Computed values

Ti6HfNb2In3 (Cmmm), -1.2% biaxial strain in the (001) plane | DFT-r2SCAN (remark: without LO-TO splitting) | highest optical phonon frequency at Γ: 249 cm-1
NiGe3S4 (Pmmm) | SevenNet-0 (machine-learned potential) (remark: without LO-TO splitting) | highest optical phonon frequency at Γ: 220 cm-1
SnPbSSe (R-3m) | PET-MAD-S 1.6 (machine-learned potential) (remark: without LO-TO splitting) | highest optical phonon frequency at Γ: 219 cm-1
monoclinic ZrO₂, at 15 GPa | DFT-PBEsol (remark: without LO-TO splitting) | highest optical phonon frequency at Γ: 751 cm-1 [expt.: ZrO2 (monoclinic, P21/c) at ambient pressure: highest zone-centre phonon = 753 cm⁻¹ (powder, Raman spectroscopy)]